With HSE06, we obtain for kesterite Cu2ZnGeS4 (space group I-4) a calculated bandgap energy of 1.95 eV. When it is measured, the band gap is 2.07 eV (300 K, optical transmission).

Calculations on monoclinic BaGeAs2 (space group C2/c, #15) with r2SCAN+rVV10 yield an effective hole mass m_h along the reciprocal axis a* of 0.62 m_0, an effective mass of holes in the b direction of 0.72 m_0 and a c-axis hole mass m_h,c of 2.2 m_0.

With r2SCAN, we obtain for NaZr3N4 (space group R-3m) a magnetization M of 0.00 μB/atom.

Calculations on AgSbS2 (space group P2/c) with r2SCAN yield an E above hull of 32 meV atom⁻¹, an E_coh per atom of 3.06 eV per atom, a D_calc of 5.45 g cm⁻³ and an E_form (SOC) of -0.225 eV per atom. In experiments on AgSbS2 (miargyrite, C2/c), the density is 5.29 g/cm³ (X-ray density from unit cell). In experiments on AgSbS2 (phase not stated), the formation enthalpy is -0.267 eV/atom (298 K, EMF).

Calculations on monoclinic La6Ge3TeS2 (space group C2/m, #12) with r2SCAN+rVV10 yield a 5d-projected electron count per La site in the occupied bands of 2.0, a 4f-projected electron count per La site in the occupied bands of 0.1, a centroid of the occupied La 4f PDOS (E_F = 0) of -1.36 eV, a 4s-projected electron count per Ge site in the occupied bands of 1.4, a centroid of the occupied Ge 4s PDOS (E_F = 0) of -7.10 eV and a 4p-projected electron count per Ge site in the occupied bands of 3.1.

Calculations on TlBaPS4 (space group P21/m) with r2SCAN+rVV10 yield an electron effective mass at 9° from [10−1] of 0.51 m_0, a m_e* along b of 0.63 m_0 and a CB effective mass m_e* at 21° from the a* direction of 0.83 m_0.

With r2SCAN+rVV10, we obtain for Si50N35H15 glass (at.%, mass density 2.273 g cm⁻³) (remark: a learned potential made the glass) an average BEC of H of -0.43 e, an average BEC of N of -2.77 e and an average BEC of Si of 2.08 e.

Calculations on C12H10CdN2O4 (space group I4122) with r2SCAN+rVV10 yield an EFG tensor eigenvalue V_zz for O of -11.3 ×10²¹ V/m², an EFG asymmetry (O) of 0.58, an absolute value of eQV_zz/h at the oxygen nucleus of 6.98 MHz and a highest zero-field quadrupole resonance frequency of the O nuclei of 1.98 MHz.

With r2SCAN, we obtain for monoclinic RbCoUN3 (space group P21/m, #11) a size of the spin moment per cobalt atom with spin-orbit interaction included of 1.62 Bohr magnetons.

With HSE06 + spin-orbit coupling, we obtain for SnS (space group Cmc21) an intrinsic Seebeck coefficient along the a axis at 900 K of -40 uV/K, a Seebeck coefficient S_b of the undoped material at 900 K of -658 uV/K and an intrinsic Seebeck coefficient along the c axis at 900 K of 305 uV/K.

Calculations on tetragonal LaHfAs (space group P4/nmm, #129) with SCAN yield a cell volume per atom of 24.1 Å3/atom.

With PBEsol, we obtain for PbCd2SeTe2 (space group Cm) (+1.5% uniaxial strain along [010], other dimensions held) an E_strain of 1.224 meV atom⁻¹ and a uniaxial stress (+ tensile, − compressive) of 0.734 GPa.

Calculations on tetragonal Hf2TiO6 (space group P42/mnm, #136) with r2SCAN yield a Fröhlich effective mass for holes of 2.0 m_0 and an electron Fröhlich mass of 4.8 m_0.

Calculations on LuCoO3 perovskite (space group Pnma) with HSE06 yield a calculated bandgap energy of 3.23 eV.

With r2SCAN, we obtain for triclinic Ti6Ni5Ga (space group P-1, #2) an elastic stiffness C24 of 1.0 GPa, an elastic stiffness C25 of -5.3 GPa, an elastic stiffness C26 of -2.0 GPa, an elastic stiffness C34 of 1.8 GPa, an elastic stiffness C35 of -0.3 GPa and an elastic stiffness C36 of -7.0 GPa.

Calculations on Ra2ScNpO6 (space group Fm-3m) with r2SCAN yield a size of the spin moment per neptunium atom with spin-orbit interaction included of 1.69 Bohr magnetons.

With r2SCAN, we obtain for Pu4Sb2AsN2 (space group C2/m) an absolute value of eQV_zz/h at the arsenic nucleus of 114 MHz, a highest zero-field quadrupole resonance frequency of the As nuclei of 57.2 MHz, an EFG tensor eigenvalue V_zz for N of -0.36 ×10²¹ V/m², an EFG asymmetry (N) of 0.37, an absolute value of eQV_zz/h at the nitrogen nucleus of 0.178 MHz and a highest zero-field quadrupole resonance frequency of the N nuclei of 0.151 MHz.

Calculations on rhombohedral TlIn(BO3)2 (space group R-3, #148) with r2SCAN+rVV10 yield a magnetization M of 0.00 μB/atom.

With PBEsol, we obtain for the (110) tetragonal Sc4FeGa3 surface (space group P4/mmm, #123) (4.5 Å film) an electronic density of states near the Fermi level (within about 0.2 eV) of 0.783 states/eV per atom.

With r2SCAN, we obtain for monoclinic Bi5Ru2O12 (space group C2/m, #12) a d_NN(Ru–O) of 1.95 Å and a d_NN(Bi–O) of 2.32 Å.

With r2SCAN, we obtain for tetragonal HfRu2Sb2 (space group I4/mmm, #139) a cell volume per atom of 19.7 Å3/atom.

With PBEsol, we obtain for orthorhombic Cd2HgS2Se (space group Imm2, #44) a minimum optical phonon frequency ω_min at the Γ point (imaginary modes negative) of 29.93 cm-1.

With r2SCAN+rVV10, we obtain for monoclinic Sn5GeSe6 (space group C2/m, #12) an interband imaginary permittivity ε″ at 3 eV of 20 and an interband imaginary permittivity ε″ at 5 eV of 4.0.

With r2SCAN, we obtain for Gd3InO6 (space group Cmc21) (at 600 K) a median heat-carrier MFP of 20 nm, a median phonon group velocity (heat-carrying modes) of 2.4 km/s and a τ_median of heat-conducting phonons of 6.8 ps.

With HISS, we obtain for the (100) tetragonal ReCr2O6 surface (space group P42/mnm, #136) (9.0 Å film) a largest single-site spin moment (m_max) of 2.582 Bohr magnetons.

Calculations on TlHoTe2 (space group R-3m) with r2SCAN+rVV10 yield a bulk modulus B of 37 GPa.

With r2SCAN, we obtain for ZrRuPtIn (space group I-4m2) an EFG tensor eigenvalue V_zz for Zr of -0.91 ×10²¹ V/m², an EFG asymmetry (Zr) of 0.00, an absolute value of eQV_zz/h at the zirconium nucleus of 3.85 MHz, a highest zero-field quadrupole resonance frequency of the Zr nuclei of 1.16 MHz and an EFG asymmetry (Ru) of 0.00.

With HSE06, we obtain for the (10-10) face of rhombohedral barium hexafluoronickelate(IV) (BaNiF6) (space group R-3m, #166) (outermost layer F (out of 3 F), subsurface 2 F (out of 3 F) and BaNi, from the bulk band edges) a surface ionization potential of 10.71 eV.

With revTPSS, we obtain for Mg3Al2Si3O12 (space group Ia-3d) a second-order elastic constant C33 of 286 GPa, a second-order elastic constant C44 of 88.4 GPa and a second-order elastic constant C66 of 88.4 GPa. In the lab, it shows a C44 of 91.6 GPa (pyrope, garnet, single crystal, 298 K).

Calculations on Han purple (BaCuSi2O6) (space group I41/acd, #142) (at 300 K) with r2SCAN yield a phononic part of the thermal conductivity for heat flow along the crystallographic a axis of 2.5 W/(m·K), a κ_L,b of 2.5 W/(m·K) and a lattice part of the thermal conductivity along c of 0.52 W/(m·K).

Calculations on F on O's site next to F on O's site in theta-Al2O3 (space group C2/m) with HSE06 yield a total magnetisation (charge state +2) of 0 Bohr magnetons, a total magnetisation (charge state 0) of 0 Bohr magnetons, a total magnetisation (charge state -1) of 1 Bohr magnetons and a total magnetisation (charge state -2) of 0 Bohr magnetons.

With r2SCAN + spin-orbit coupling, we obtain for holes in the valence band of monoclinic Zn2AlAsO6 (space group C2/c, #15) a maximum power factor per unit relaxation time (PF/τ) at 300 K of 27 ×10¹⁰ W/(m K² s), a maximum power factor per unit relaxation time (PF/τ) at 600 K of 32 ×10¹⁰ W/(m K² s) and a maximum power factor per unit relaxation time (PF/τ) at 900 K of 32 ×10¹⁰ W/(m K² s).